{"compound": "ordered Sr3.5Ca0.5PdO6", "space_group": "R32", "system": "n-type conduction", "method": "r2SCAN + spin-orbit coupling", "thermopower S with 1e+18 carriers/cm³ at 600 K [μV/K]": -818, "thermopower S with 1e+19 carriers/cm³ at 600 K [μV/K]": -620, "thermopower S with 1e+20 carriers/cm³ at 600 K [μV/K]": -422, "thermopower S with 1e+21 carriers/cm³ at 600 K [μV/K]": -223}
{"compound": "K2MgBr6", "space_group": "C2/m", "method": "r2SCAN+rVV10", "absorptance averaged over the solar spectrum in the opaque limit [%]": 64, "bandwidth of hyperbolic dispersion [eV]": 3.33, "absorptive part ε2 of the interband dielectric function averaged from 800 to 2500 nm": 0.16}
{"compound": "V2SiC", "space_group": "P63/mmc", "method": "r2SCAN", "average atomic basin volume of vanadium from Bader analysis [Å³]": 8.8, "average atomic basin volume of silicon from Bader analysis [Å³]": 16.7, "average atomic basin volume of carbon from Bader analysis [Å³]": 10.5}
{"compound": "LaPt4GaAl2", "space_group": "R-3m", "method": "r2SCAN", "volume per atom [Å³ per atom]": 17.8}
{"compound": "Pd2TeSe2", "space_group": "P21/m", "method": "r2SCAN", "unscreened plasma frequency [eV]": 3.42, "vF,rms [×10⁵ m/s]": 4.67, "figure of merit ρ0λ [×10⁻¹⁶ Ω m²]": 20.8, "min. plasma freq. [eV]": 2.25, "Drude plasma energy (maximum over directions) [eV]": 3.91, "electrical resistivity times electron mean free path (ρ·λ) for transport along the best axis [×10⁻¹⁶ Ω m²]": 16.1}
{"compound": "Ni2IrTe6", "space_group": "C2/m", "method": "r2SCAN+rVV10", "C46 [GPa]": -6.4}
{"compound": "TaV2MoO6", "space_group": "R3", "method": "r2SCAN+U", "C11 [GPa]": 261, "C12 [GPa]": 118, "C13 [GPa]": 158, "C33 [GPa]": 282, "C44 [GPa]": 118, "C14 [GPa]": -21.2}
{"compound": "Zn3InAlS6", "space_group": "R3", "method": "G0W0+BSE", "BSE refractive index at 589 nm": 2.397}
{"compound": "GeBi2Te4", "space_group": "R-3m", "system": "+2% equibiaxial strain in (10-10), other strain components zero", "method": "LDA", "electron effective mass m* [m_0]": 0.13}
{"compound": "La2O2(SO4)", "space_group": "C2/c", "method": "r2SCAN", "C11 [GPa]": 160, "C12 [GPa]": 93.0, "C13 [GPa]": 84.1, "C22 [GPa]": 166, "C23 [GPa]": 76.1, "C33 [GPa]": 169}
{"compound": "NaCdIn3P4", "space_group": "P3m1", "system": "temperature: 300", "method": "Boltzmann equation in PET-MAD, on a structure that the potential relaxed and DFT didn't", "average phonon thermal conductivity at 300 K from Boltzmann transport with an ML potential [W m-1 K-1]": 1.84, "highest principal lattice thermal conductivity at 300 K from the Peierls–Boltzmann equation with a machine-learned force field [W m-1 K-1]": 2.54, "κL along the lowest-κ direction at 300 K (MLIP, BTE) [W m-1 K-1]": 0.43, "max-to-min anisotropy ratio of the phonon thermal conductivity at 300 K from BTE calculations with a machine-learned force field": 5.87, "average isotopically pure lattice thermal conductivity at 300 K (BTE, machine-learning potential) [W m-1 K-1]": 1.84, "average phonon linewidth as a percentage of frequency at 300 K from a BTE calculation with a machine learning potential (MLP) [%]": 4.24}
{"compound": "Fr3PaSe4", "space_group": "Cmmm", "method": "HSE06", "computed Eg [eV]": 2.02}
{"compound": "CaNb6Sn6", "space_group": "P6/mmm", "system": "tin-site indium (site 1 of 3), 1 out of 12", "method": "PBEsol", "density of states N(E) averaged over approximately EF ± 0.4 eV [states/eV per atom]": 0.602}
{"compound": "ordered Zr0.5Ti0.5O2", "space_group": "P2/c", "system": "vacancy on the oxygen sublattice, Wyckoff site 4g, x = 0.24, y = 0.08, z = 0.59", "method": "r2SCAN with HSE06 band edges", "remark": "further charges may be stable", "zero-phonon line for hole capture in charge state +1 [eV]": 3.68, "relaxation energy for hole capture in charge state +1 [eV]": 0.83, "mean phonon energy of the q → q + 1 hole-capture transition with q = +1 [meV]": 61, "Huang–Rhys factor S (lower bound, hole capture, q = +1)": 13.5, "crossing-point barrier for nonradiative multiphonon hole capture by the center in charge state +1 [eV]": 2.46, "vertical emission energy for radiative hole capture by the +1 state [eV]": 2.85}
{"compound": "SrPd2", "space_group": "P63/mmc", "method": "r2SCAN", "imaginary part of the dielectric constant due to interband transitions at 0.5 eV": 18, "imaginary part of the dielectric constant due to interband transitions at 0.75 eV": 26, "imaginary part of the dielectric constant due to interband transitions at 1 eV": 30, "imaginary part of the dielectric constant due to interband transitions at 1.25 eV": 38, "imaginary part of the dielectric constant due to interband transitions at 1.5 eV": 25, "imaginary part of the dielectric constant due to interband transitions at 2 eV": 18}
{"compound": "Cu2NiS4", "space_group": "Imma", "method": "r2SCAN", "g(EF) [per eV per atom]": 0.60}
{"compound": "CoNiAg", "space_group": "Imm2", "system": "at the lattice parameters of CoNiCu", "method": "PBEsol", "minimum optical phonon frequency ω_min at the Γ point (imaginary modes negative) [cm^-1]": 181.3}
{"compound": "TaMo3B2C2", "space_group": "Amm2", "system": "(001) surface, ending in C over Mo", "method": "r2SCAN", "work function [eV]": 4.09}
{"compound": "CoSn2", "space_group": "Fm-3m", "system": "-0.5% biaxial strain in the (001) plane", "method": "PBEsol", "minimum optical phonon frequency ω_min at the Γ point (imaginary modes negative) [cm^-1]": 143.6}
{"compound": "cubic CdSe", "space_group": "F-43m", "lab value": "CdSe (P63mc): formation enthalpy -140 kJ/mol (298 K, thermochemical tables)", "method": "vdW-DF2", "formation energy [eV atom⁻¹]": -0.62}
{"compound": "La2Ru2Sn", "space_group": "C2/c", "method": "r2SCAN", "average QTAIM charge of La [e]": 1.33, "average QTAIM charge of Ru [e]": -1.09, "average QTAIM charge of Sn [e]": -0.46}
{"compound": "Ba3SmInS6", "space_group": "R-3c", "system": "at T = 300 K", "method": "r2SCAN+rVV10", "lattice thermal conductivity (κl) along [100] [W m-1 K-1]": 1.7, "lattice thermal conductivity κl in the b direction [W m-1 K-1]": 1.7, "lattice part of the thermal conductivity along c [W m-1 K-1]": 2.5}
{"compound": "Li2PbMnI6", "space_group": "R3", "method": "r2SCAN+U+rVV10", "magnitude of ms(Mn) with SOC [μ_B]": 4.62}
{"compound": "Bi2AmO4I", "space_group": "P4/mmm", "method": "r2SCAN", "distance to the convex hull [meV atom⁻¹]": 0.0, "cohesive energy of the solid [eV atom⁻¹]": 4.33, "calculated density [g/cm3]": 9.25, "formation energy E_f calculated with spin–orbit coupling (SOC) [eV atom⁻¹]": -1.801}
{"compound": "PtNi6Sn", "space_group": "P-6m2", "system": "neutral Ni vacancy (site 1 of 2), 24-atom cell", "method": "r2SCAN", "density of states N(E) averaged over approximately EF ± 0.4 eV [states/eV per atom]": 1.065, "degree of spin polarisation around EF [%]": -55.77, "total magnetic moment per cell [μ_B]": 9.838, "largest local magnetic moment (spin contribution) [μ_B]": 0.628}
{"compound": "MnPO4", "space_group": "Pnma", "method": "r2SCAN+U and HSE06", "centre of the most intense infrared absorption band [cm^-1]": 925, "intensity of the strongest infrared line [km/mol]": 1470, "combined IR intensity of all vibrational modes [km/mol]": 6123, "highest LO frequency of the IR-active modes [cm^-1]": 1212}
{"compound": "ordered CuIn1.5Ga0.5", "space_group": "P-4m2", "method": "r2SCAN", "minimum copper–gallium bond distance d_min [angstrom]": 2.63, "minimum copper–indium bond distance d_min [angstrom]": 2.63}
{"compound": "SrSnO3", "space_group": "R-3", "lab value": "SrSnO3 (Pnma): volume 13.07 Å³/atom (diffraction)", "method": "r2SCAN", "volume per atom [Å³ per atom]": 14.7}
{"compound": "GeNF(010) slab", "space_group": "Cmc21", "system": "top layer F, then Ge, from the bulk band edges", "method": "HSE06", "surface ionization potential [eV]": 9.78}
{"compound": "LaNi3Cu2", "space_group": "P6/mmm", "method": "r2SCAN", "imaginary part of the dielectric constant due to interband transitions at 0.5 eV": 32, "imaginary part of the dielectric constant due to interband transitions at 0.75 eV": 54, "imaginary part of the dielectric constant due to interband transitions at 1 eV": 47, "imaginary part of the dielectric constant due to interband transitions at 1.25 eV": 37, "imaginary part of the dielectric constant due to interband transitions at 1.5 eV": 33, "imaginary part of the dielectric constant due to interband transitions at 2 eV": 20}
{"compound": "Cs2Cd3S4", "space_group": "Pnma", "method": "DD-RSH-CAM with spin-orbit coupling", "computed DD-RSH-CAM minimum direct gap minus fundamental gap [eV]": 0.00}
{"compound": "Pb2PtPuO6", "space_group": "C2/m", "method": "r2SCAN shifted to the HSE06 gap", "refractive index at 589 nm for light polarized almost perpendicular to the bc plane": 2.91, "refractive index for 589 nm light polarised parallel to the b-axis": 3.04, "refractive index at 589 nm at 6° to the c axis": 3.55}